Calculated properties

Compound, Space group, System, Method, Remark, Result, measured
Ti₃Ba₂O₈, "C2/m, monoclinic", -, r2SCAN, has imaginary modes, minimum phonon frequency (negative if imaginary) -93 cm⁻¹; maximum phonon wavenumber 730 cm⁻¹; maximum longitudinal phonon frequency at the Gamma point 730 cm⁻¹, -
Al₇Zn₄Ca₃, "C2/m, monoclinic", -, r2SCAN, -, unscreened intraband plasma energy 4.51 eV; smallest eigenvalue of the unscreened plasma frequency tensor 3.86 eV; lowest plasmon energy 13.51 eV; negative of the ratio of the real to the imaginary part of the permittivity at 633 nm 0.20; solar absorptance α_s (opaque) 33 %; daylight transmission at 10 nm thickness 17 %, -
KS, "P6̄2m, hexagonal", -, HSE06, -, theoretical minimum direct energy gap 2.985 eV, -
Ag₂CuPt₃, "P3̄m1, trigonal", "(0001) slab, Pt termination above Ag, Pt and Cu", r2SCAN, -, electron work function 5.8 eV, -
SnPt₂MgBa, "I4̄m2, tetragonal", -, r2SCAN, -, bulk resistivity times mean free path along the axis where the product is largest 24.1 ×10⁻¹⁶ Ω m², -
HgCu₂SiSeS₃, "Cm, monoclinic", -, HSE06 with spin–orbit coupling, -, relaxation-time-normalized electrical conductivity of the undoped crystal at 900 K 0.0013 ×10¹⁸ per Ω m s, -
Y4GaSbN, Cmcm, -, r2SCAN, -, 4d orbital population per Y atom (occupied states) 1.9; occupied Y 4d band center relative to the Fermi level -2.60 eV; 4s orbital population per Ga atom (occupied states) 1.2; occupied Ga 4s band center relative to the Fermi level -6.29 eV; 4p orbital population per Ga atom (occupied states) 2.7; occupied Ga 4p band center relative to the Fermi level -1.51 eV, -
melt-quenched amorphous HfAlZrOx (Hf:Al:Zr = 57:31:12), -, -, r2SCAN, a learned potential made the glass, ε_s 17.634, -
ZnBaBO₃F, "P6̄, hexagonal", +1% biaxial strain parallel to (112̄0), PBEsol, without LO-TO splitting, highest optical phonon frequency at Γ 1236 cm⁻¹, -
3R-In₂ZnS₄, -, -, r2SCAN and r2SCAN+rVV10, -, ion-clamped dielectric constant 6.80; ε_ion 5.08; refractive index n 2.61; n_max − n_min 0.122; sub-gap reflectivity R 0.199; electronic contribution to the polarizability 25.0 Å³ per formula unit, "refractive index = 2.5 (single crystal, at 480 nm, interference fringes at 10 micrometre wavelength); In2ZnS4 (layered): electronic permittivity = 6 (in the basal plane, 300 K, infrared)"
TaHfSi₄C₆, "Cm, monoclinic", -, SG4, -, average DOS within approximately ±0.4 eV of the Fermi level 0.263 states/eV per atom, -
TaBiBa₂O₆, "C2/m, monoclinic", electrons in the conduction band, HSE06 with spin–orbit coupling, -, maximum power factor divided by relaxation time at room temperature with a Seebeck coefficient magnitude of at least 100 μV/K 8.2 ×10¹⁰ W/(m K² s), -
RuSrF₆, "P1̄, triclinic", -, r2SCAN, -, mean vibrational wavenumber of the Sr sublattice 103 cm⁻¹; mean vibrational wavenumber of the Ru sublattice 275 cm⁻¹; mean vibrational wavenumber of the F sublattice 307 cm⁻¹, -
SrCr₃P₄O₁₄, "P2₁/c, monoclinic", -, r2SCAN+U, -, G 38 GPa; elastic modulus (E) 94 GPa, -
Pa₂IBr₈, "C2/m, monoclinic", -, r2SCAN+rVV10, -, electron band mass 3.80 m0, -
CuPS, "Pbcn, orthorhombic", -, r2SCAN, the crystal is unstable, energy to release solid elemental sulfur 0.45 eV per S atom, -
Ta₂Hf₂C₃, "R3m, rhombohedral", "(112̄0) slab, 6.4 Å thick film", HSE06, -, average DOS within approximately ±0.2 eV of the Fermi level 0.395 states/eV per atom, -
Ni₂YMgSi₂, "P3̄m1, trigonal", "(101̄0) slab, 10.5 Å thick film", vdW-DF-cx, -, electron work function 4.4 eV, -
GaInZnTe₄, "I4̄, tetragonal", at 300 kelvin, r2SCAN+rVV10, -, lattice thermal conductivity along the a axis within a single 100 nm grain 2.8 W/(m·K); intragrain lattice thermal conductivity along b for a grain size of 100 nm 2.8 W/(m·K); grain-interior phonon thermal conductivity parallel to c at 100 nm grain size 1.9 W/(m·K), -
Bi₂AgPt, "P3̄m1, trigonal", -, r2SCAN+rVV10, -, average volume per atom 24 Å³ per atom, -
Co₂MnV₃P₆O₂₄, "P1, triclinic", -, HSE06, -, theoretical E_g 1.6 eV, -
Ni₂HfSc, "Fm3̄m, cubic", -, r2SCAN, -, colour parameter L* 68; redness (a*) -2; yellowness (b*) -3; chroma C* 3, -
In₂Sc₃, "R3̄m, rhombohedral", -, r2SCAN, -, heat of formation -0.5 eV/atom, -
Cs₃N₄H₁₂F₃, "I4̄3d, cubic", -, r2SCAN, -, mean on-site force constant Φ_ii of Cs 32 N/m; mean on-site force constant Φ_ii of N 743 N/m; mean on-site force constant Φ_ii of H 263 N/m; mean on-site force constant Φ_ii of F 37 N/m, -
α-BiLi, -, -, r2SCAN, -, G 10.6 GPa; elastic modulus (E) 29.1 GPa; lateral contraction ratio ν 0.37; ρ 7.50 g/cm3; K 36.1 GPa; A^U 2.9, "density = 7.43 g/cm³ (tetragonal, X-ray)"
InO, "I4/mmm, tetragonal", -, r2SCAN with spin–orbit coupling, -, "intrinsic σ/τ along the a axis at 600 K 8.4e-05 ×10¹⁸ per Ω m s; intrinsic σ/τ along the a axis at 900 K 0.0050 ×10¹⁸ per Ω m s; σ_c/τ (undoped, 600 K) 0.00038 ×10¹⁸ per Ω m s; σ_c/τ (undoped, 900 K) 0.021 ×10¹⁸ per Ω m s", -
InAsO₃, "R3m, rhombohedral", -, r2SCAN, -, refractive index for light polarized perpendicular to the c axis 1.897; refractive index for light polarized along the c axis 1.846, -
InPd₄Ca₂As₃, "P4̄m2, tetragonal", -, r2SCAN, -, colour parameter L* 77; redness (a*) 1; yellowness (b*) 23; chroma C* 23, -
ZrHf₂Ca₃N₆, "C2/m, monoclinic", -, r2SCAN, -, "m*_h,b 0.41 m0; hole effective mass along [100] 0.42 m0; out-of-plane hole effective mass (⊥ ab) 0.96 m0", -
Zr2Pd2AlBi, I-42d, electrons, HSE06 with spin–orbit coupling, -, maximum PF/τ at room temperature 11 ×10¹⁰ W/(m K² s); maximum PF/τ at 600 K 29 ×10¹⁰ W/(m K² s); maximum PF/τ at 900 K 50 ×10¹⁰ W/(m K² s), -
MgBaF₄, "Cmcm, orthorhombic", +2% uniaxial strain parallel to [010], LDA, doubtful, hole effective mass m_h* harmonically averaged over directions 7.779 m0, -
In4GeS3, Pmmn, -, r2SCAN+rVV10, -, mean atoms-in-molecules (AIM) charge on In 0.91 e; mean atoms-in-molecules (AIM) charge on Ge -0.51 e; mean atoms-in-molecules (AIM) charge on S -1.04 e, -